DFT results

At the PBEsol+DMFT level, Mg₃HfCo₈ in P3m1 shows a largest paramagnetic-state d-shell local moment at long times of 0.456 Bohr magnetons and a largest instantaneous d-shell magnetic moment of 1.478 Bohr magnetons.
At the r2SCAN level, YGa₂ in P6/mmm shows an electrical resistivity at 300 K of 28.0 μΩ cm. Experimentally, YGa2 (P6/mmm) has a resistivity of 48 μΩ cm (film, 295 K, four-probe).
At the Boltzmann equation in r2SCAN level, Ba2CrNbO6 in P63/mmc (remark: without scattering by spins) shows a κ_L,max/κ_L,min (r2SCAN, 300 K) of 1.07, a smallest principal value of the lattice thermal conductivity tensor at room temperature calculated with the r²SCAN functional of 5.02 W/m-K and an isotropic average of the lattice thermal conductivity tensor at room temperature (Boltzmann transport, r2SCAN meta-GGA) of 5.26 W/m-K.
According to r2SCAN, Ta6FeGa2 in P-62m has a zz component of the Fe electric-field-gradient tensor in its principal axis system of 6.64 ×10²¹ V/m², a (V_xx − V_yy)/V_zz at the Fe site of 0.00, a zz component of the Ga electric-field-gradient tensor in its principal axis system of 5.84 ×10²¹ V/m², a (V_xx − V_yy)/V_zz at the Ga site of 0.00, an absolute value of the nuclear quadrupole coupling constant of gallium of 24.1 MHz and a Ga NQR frequency ν_NQR (highest line) of 12.1 MHz.
According to r2SCAN+rVV10, P21 Te2O5(10-1) on P-3m1 BaMg2Bi2(0001) has an interface separation energy of 3.47 J m-2, a minimum distance across the interface d_min of 1.97 angstrom and a dipole potential step across the interface of 2.45 eV.
At the optPBE-vdW level, CaNi₃B in P4mm shows an atomic volume of 12.9 Å^3/atom.
According to r2SCAN+rVV10 with HSE06 band edges, the Ti₃Al (10-10) [P6₃/mmc]/BeO (11-20) [P6₃mc] contact (remark: this method failed a lab check: a barrier's change between two metals on one substrate) has an n-type Schottky barrier of 4.40 eV and a p-type Schottky barrier of 5.20 eV.
According to r2SCAN, Ba₅Sc₆O₁₄ in Cmc2₁ (remark: without LO-TO splitting) has a highest Γ-point phonon frequency of 727 cm^-1.